DFT results

We ran HSE06 on Cd₅CoLa in P4/mmm (remark: doubtful: the cells may be in different spin or electronic states, so their differences needn't come from the stated change) and found that its D(E) averaged from about 0.2 eV below to about 0.2 eV above EF is 0.622 states/eV per atom, its spin polarization near EF is -8.23 % and its maximum site-projected spin moment is 2.033 Bohr magnetons.
When NbTiSi₂ in Immm is calculated with PBEsol, the D(E) averaged from about 0.2 eV below to about 0.2 eV above EF is 0.482 states/eV per atom, the avg. Fermi velocity vF is 5.433 10⁵ m/s, the GH is 69.68 GPa, the VRH Young's modulus is 182.4 GPa, the orientationally averaged unscreened plasma frequency is 5.433 eV and the orientation-averaged ρλ product is 10.90 10⁻¹⁶ Ω m².
We ran PBEsol on RhW in Pmma ((010) in-plane biaxial strain of +1.2%) and found that its D(E) averaged from about 0.2 eV below to about 0.2 eV above EF is 0.725 states/eV per atom, its avg. Fermi velocity vF is 5.273 10⁵ m/s, its strain energy Es is 8.689 meV atom⁻¹ and its direction-averaged in-plane stress σip (positive for tension) is 8.035 GPa.
When Sc2HfN in Immm (+2.4% biaxial strain in the (001) plane, other dimensions held) is calculated with HSE06, the D(E) averaged from about 0.2 eV below to about 0.2 eV above EF is 0.464 states/eV per atom, the avg. Fermi velocity vF is 3.952 10⁵ m/s, the strain energy Es is 20.98 meV atom⁻¹ and the direction-averaged in-plane stress σip (positive for tension) is 7.239 GPa.
When ZnNiPdBa(112̄0) in R3m (8.6-Å-thick slab) is calculated with r2SCAN, the D(E) averaged from about 0.2 eV below to about 0.2 eV above EF is 0.534 states/eV per atom.
We ran r2SCAN on Bi₂Sn₂Mg in Cmc2₁ and found that its D(E) averaged from about 0.2 eV below to about 0.2 eV above EF is 0.393 states/eV per atom.
We ran PBEsol on AlAuSc₂ in P4/mmm and found that its D(E) averaged from about 0.2 eV below to about 0.2 eV above EF is 0.659 states/eV per atom, its avg. Fermi velocity vF is 3.394 10⁵ m/s, its orientationally averaged unscreened plasma frequency is 3.939 eV, its intraband plasma energy for polarisation parallel to the basal plane is 3.694 eV, its c-axis Drude plasma frequency is 4.388 eV and its orientation-averaged ρλ product is 15.04 10⁻¹⁶ Ω m².
When InLu₂ in P6₃/mmc (same cell size and shape as Y₂In) is calculated with HSE06, the D(E) averaged from about 0.2 eV below to about 0.2 eV above EF is 0.742 states/eV per atom.
When MoHfAs(101̄0) in P6̄2m (6.1-Å-thick slab) is calculated with r2SCAN+SOC, the D(E) averaged from about 0.2 eV below to about 0.2 eV above EF is 0.711 states/eV per atom.
When HfPdNiAl in P-6m2 is calculated with TM, the D(E) averaged from about 0.2 eV below to about 0.2 eV above EF is 0.594 states/eV per atom.
We ran OFR2 on Pd₆YSb in P4/mmm (+2.4% strain applied along the [001] axis) and found that its D(E) averaged from about 0.2 eV below to about 0.2 eV above EF is 0.424 states/eV per atom.
When NbHf₂S₃Te₃ in P3m1 (-3% (0001) biaxial strain, out-of-plane dimension fixed) is calculated with rev-vdW-DF2, the D(E) averaged from about 0.2 eV below to about 0.2 eV above EF is 0.543 states/eV per atom and the direction-averaged in-plane stress σip (positive for tension) is -4.121 GPa.
We ran HSE06 on BiCe₂O₂ in I4/mmm (remark: doubtful: it relaxed to a cell whose proportions differ from the given one's by over 8%) and found that its D(E) averaged from about 0.2 eV below to about 0.2 eV above EF is 0.131 states/eV per atom, its spin polarization near EF is 2.75 % and its maximum site-projected spin moment is 0.922 Bohr magnetons.
We ran LDA on ZrAl3-type InPd₃ (-1% strain applied along the [001] axis) and found that its D(E) averaged from about 0.2 eV below to about 0.2 eV above EF is 0.398 states/eV per atom.
When MnFeZn4 in P4/mmm (+1.6% uniaxial strain along [100]) is calculated with PBEsol, the D(E) averaged from about 0.2 eV below to about 0.2 eV above EF is 0.492 states/eV per atom, the spin polarization near EF is -23.47 %, the maximum site-projected spin moment is 2.629 Bohr magnetons, the strain energy Es is 1.302 meV atom⁻¹ and the longitudinal stress in uniaxial tension (+) or compression (−) is 1.608 GPa.
When Ti₆CO₂ in P3̄1m is calculated with LDA, the D(E) averaged from about 0.2 eV below to about 0.2 eV above EF is 0.819 states/eV per atom.
When ZnAu₄In₃ in P4/mmm (same cell size and shape as Mg₃Au₄Zn) is calculated with r2SCAN, the D(E) averaged from about 0.2 eV below to about 0.2 eV above EF is 0.307 states/eV per atom.
When CoGe₂ in P4₂/mnm ((001) in-plane biaxial strain of +3%) is calculated with AM05, the D(E) averaged from about 0.2 eV below to about 0.2 eV above EF is 0.646 states/eV per atom, the strain energy Es is 17.78 meV atom⁻¹ and the direction-averaged in-plane stress σip (positive for tension) is 5.541 GPa.
We ran HSE06 on AlSc₂Mg in Fm3̄m (same cell size and shape as MgY₂Al) and found that its D(E) averaged from about 0.2 eV below to about 0.2 eV above EF is 0.619 states/eV per atom and its avg. Fermi velocity vF is 3.902 10⁵ m/s.
We ran r2SCAN on HfBaP₂ in P4/nmm and found that its D(E) averaged from about 0.2 eV below to about 0.2 eV above EF is 0.072 states/eV per atom.
We ran PBEsol on AuNiBa₂As₂ in P6̄m2 and found that its D(E) averaged from about 0.2 eV below to about 0.2 eV above EF is 0.594 states/eV per atom, its GH is 29.50 GPa, its VRH Young's modulus is 76.67 GPa, its elastic stiffness c11 is 117.5 GPa, its elastic stiffness c12 is 63.93 GPa and its elastic stiffness c13 is 34.55 GPa.
We ran r2SCAN+D3(BJ)-ATM on the (101) surface of AuCu in I41/amd (10.3 Å film) and found that its D(E) averaged from about 0.2 eV below to about 0.2 eV above EF is 0.293 states/eV per atom.
We ran r2SCAN on Pd5Cu4 in I4/mmm (+1% biaxial strain in the (100) plane) and found that its D(E) averaged from about 0.2 eV below to about 0.2 eV above EF is 0.691 states/eV per atom, its strain energy Es is 2.086 meV atom⁻¹ and its direction-averaged in-plane stress σip (positive for tension) is 2.460 GPa.
We ran PBEsol+SOC on Ni₇Mn in P6̄m2 and found that its D(E) averaged from about 0.2 eV below to about 0.2 eV above EF is 1.452 states/eV per atom, its maximum site-projected spin moment is 3.165 Bohr magnetons and its largest magnitude of the atomic orbital moment μL is 0.062 Bohr magnetons.
We ran r2SCAN on AlHf₂O in P6₃/mmc (same cell size and shape as Ti₂AlO) and found that its D(E) averaged from about 0.2 eV below to about 0.2 eV above EF is 0.369 states/eV per atom.
We ran r2SCAN on AlHf₄TiC₂ in P6̄m2 and found that its D(E) averaged from about 0.2 eV below to about 0.2 eV above EF is 0.362 states/eV per atom.
When a (100) slab of RhTiSi (~12 Å thick, outermost Ti replaced by Hf) is calculated with HSE06, the D(E) averaged from about 0.2 eV below to about 0.2 eV above EF is 0.454 states/eV per atom.
We ran LDA on Ag3Zn in I4/mmm and found that its D(E) averaged from about 0.2 eV below to about 0.2 eV above EF is 0.266 states/eV per atom and its avg. Fermi velocity vF is 13.29 10⁵ m/s.
When Fe₂LaGe₂ in I4/mmm is calculated with LDA, the D(E) averaged from about 0.2 eV below to about 0.2 eV above EF is 0.777 states/eV per atom.
Measurements on unstrained Fe3Ge (Pm-3m) find an ordered moment of 2.2 μB (for Fe, magnetization and Mossbauer spectroscopy). When L12 Fe₃Ge (-1% strain applied along the [111] axis) is calculated with r2SCAN, the D(E) averaged from about 0.2 eV below to about 0.2 eV above EF is 0.393 states/eV per atom, the avg. Fermi velocity vF is 5.273 10⁵ m/s, the spin polarization near EF is 9.30 %, the maximum site-projected spin moment is 2.738 Bohr magnetons, the strain energy Es is 1.173 meV atom⁻¹ and the longitudinal stress in uniaxial tension (+) or compression (−) is -2.858 GPa.
When UReB3 in P63/mmc is calculated with LDA (VWN), the D(E) averaged from about 0.2 eV below to about 0.2 eV above EF is 0.716 states/eV per atom.
When Zn₃AuCd₂ in R3̄m ((0001) in-plane biaxial strain of -1%) is calculated with vdW-DF, the D(E) averaged from about 0.2 eV below to about 0.2 eV above EF is 0.258 states/eV per atom.